formula & symmetry & system & theory & remark & result & lab value \\
\hline
Sc3RhPd2Ga3 & P-62m & - & r²SCAN & - & K_0 122 GPa & - \\
Zr6C5 & C2/m & (1 1 0) slab, thickness t = 14.2 Å & r²SCAN & - & mean nearest-neighbour (NN) spacing 2.222 Å; film thickness (nucleus to nucleus) 13.27 Å; separation of the closest pair of atoms 2.114 Å & - \\
CuZn7 & P-6m2 & - & r²SCAN & - & K_0 106 GPa & - \\
TaPt2 & Cmcm & +1.5% shear deformation between [001] and [100] & HSE & - & density of electronic states g(E) within roughly 0.2 eV on either side of the Fermi level 0.279 states/eV per atom; energy relative to the unstrained structure 1.298 meV per atom; shear component of the stress tensor 1.685 GPa & - \\
Cs2TlNbS4 & C2/m & - & r²SCAN+rVV10 & - & formation energy relative to the convex hull 0.0 meV per atom; cohesive energy of the solid 4.15 eV/atom; density 4.29 g/cm³; formation energy with SOC -1.257 eV/atom & - \\
Cd2Si2P3As & C2 & on the lattice of Mg2Si2P3As & r²SCAN & - & mean nearest-neighbour (NN) spacing 2.327 Å; avg. NN distance at the Cd site (4 neighbors) 2.577 Å & - \\
V2Pd3Pt4 & C2/m & - & r²SCAN & - & first-neighbor distance r(Pd–Pt) 2.70 Å; first-neighbor distance r(V–Pd) 2.71 Å; distance between nearest platinum atoms 2.72 Å & - \\
InSe (0001) [P63/mmc]/rhombohedral CdCl2 (0001) interface & - & - & r²SCAN+rVV10 & - & ideal work of separation 0.232 J m-2; minimum interfacial distance 3.80 Å; interfacial dipole shift 0.0488 eV & - \\
AgSe2O5 & C2/c & - & TM & doubtful: it includes the strain energy of another functional's geometry & ΔE_f -0.62 eV/atom & - \\
CaTiF6 & Fm-3m & - & r²SCAN & - & average Bader volume of Ca 12.0 Å3; average Bader volume of Ti 6.4 Å3; average Bader volume of F 16.9 Å3 & - \\
Fe2Ni3 & Fdd2 & - & r²SCAN & - & ΔE_f -0.02 eV/atom & - \\
Ni9GaAl2 & P4/mmm & - & r²SCAN & - & average Bader volume of Ni 12.4 Å3; average Bader volume of Ga 10.9 Å3; average Bader volume of Al 5.0 Å3 & - \\
amorphous Se52Ge22Si14Te12 & - & - & r²SCAN+rVV10 & a learned potential made the glass & mean Z*_Ge 2.12 e; mean Z*_Se -1.37 e; mean Z*_Si 2.40 e; mean Z*_Te -0.80 e & - \\
Fm-3m Ar(100) on I4/mmm K2MgH4(001) & - & - & r²SCAN+rVV10 & - & ideal work of separation 0.10 J m-2; minimum interfacial distance 3.49 Å; interfacial dipole shift -0.12 eV & - \\
Ba2NiPt3Sn4 & P-4m2 & - & r²SCAN & - & barium electric field gradient (V_zz) 2.77 ×10²¹ V/m²; η of the EFG at Ba 0.35; absolute value of the nuclear quadrupole coupling constant of barium 15.8 MHz; highest pure quadrupole resonance frequency of barium 8.05 MHz; nickel electric field gradient (V_zz) 0.41 ×10²¹ V/m²; η of the EFG at Ni 0.00 & - \\
inverse spinel magnesium indium oxide & Imma & - & DD-r²SCANH with spin-orbit coupling & - & smallest vertical gap relative to the band gap E_g, both from DD-r2SCANH 0.00 eV & - \\
PdPt2AgB & P4/mmm & - & r²SCAN & - & boron electric field gradient (V_zz) 0.56 ×10²¹ V/m²; η of the EFG at B 0.00; absolute value of the nuclear quadrupole coupling constant of boron 0.545 MHz; highest pure quadrupole resonance frequency of boron 0.273 MHz & - \\
CuInZrSe3 & P21/m & - & r²SCAN shifted to the HSE06 gap & - & calculated energy difference ΔE (absorption onset minus band gap) 0.32 eV; direct absorption onset at α = 10 μm⁻¹ 2.06 eV; coefficient of direct absorption for 589 nm light 14 per μm; maximum theoretical PV efficiency for a 0.5-micrometer-thick absorber (direct absorption only) 17.0 % & - \\
K3PaSn2Te6 & C2/m & - & r²SCAN+rVV10 & - & protactinium electric field gradient (V_zz) 10.5 ×10²¹ V/m²; η of the EFG at Pa 0.07; tin electric field gradient (V_zz) -1.87 ×10²¹ V/m²; η of the EFG at Sn 0.07 & - \\
amorphous Hf85Si15 oxynitride with 22% N & - & - & r²SCAN+rVV10 & a learned potential made the glass & density 8.679 g/cm³; Young's modulus of elasticity 146 GPa; mean cation coordination number 5.81; average bond distance 2.073 Å; energy of formation -3.13 eV/atom & - \\
half-Heusler TaCoSn & F-43m & - & r²SCAN+rVV10 & - & K_0 184 GPa & - \\
La2Ru3B5 & C2 & - & r²SCAN & - & CIELAB lightness L* 74; color coordinate a* 0.00; b* coordinate in CIELAB colour space 2; CIELAB chroma C* 2 & - \\
K3Ca2UTe6 & C2/m & - & r²SCAN+rVV10 & - & vibrational free energy F_vib at T = 50 K 19 meV per atom; vibrational free energy F_vib at T = 100 K 12 meV per atom; vibrational free energy F_vib at T = 200 K -17 meV per atom; vibrational free energy F_vib at T = 298 K -57 meV per atom; vibrational free energy F_vib at T = 600 K -225 meV per atom; vibrational free energy F_vib at T = 1000 K -507 meV per atom & - \\
V3CrFe2 & P-3m1 & - & r²SCAN & - & modulus of rigidity 88 GPa; Young's modulus of elasticity 207 GPa & - \\
MoMn3Ni12 & P4/mmm & - & r²SCAN & - & ΔE_f -0.15 eV/atom & - \\
SrSmCuS3 & Pnma & (0 0 1) slab, terminated by half a plane of Sr, with S beneath & r²SCAN & - & surface energy γ 0.72 J m-2 & - \\
WTiCN & R3m & 7.5 GPa & HSE & - & calculated bandgap energy 0.00 eV & - \\
Ba5(BO3)3F & Pnma & - & optB86b-vdW & - & calculated bandgap energy 4.18 eV & optical gap = 5.42 eV (orthorhombic, Sr5(BO3)3F type, single crystal, 80 K, optical absorption) \\
Ba3Ta5O15 & P4/mbm & - & r²SCAN & - & K_0 188 GPa & - \\
Ca2La3Pt2 & C2/m & - & r²SCAN & - & average Bader volume of Ca 19.1 Å3; average Bader volume of La 34.6 Å3; average Bader volume of Pt 40.5 Å3 & - \\
Ti2Pd2InSb & I-42d & - & r²SCAN & - & m_e* (∥ ab) 1.2 mₑ; effective electron mass in the c direction 1.0 mₑ & - \\
Cs2KZrF6 & R-3 & - & r²SCAN & - & ΔE_f -3.32 eV/atom & - \\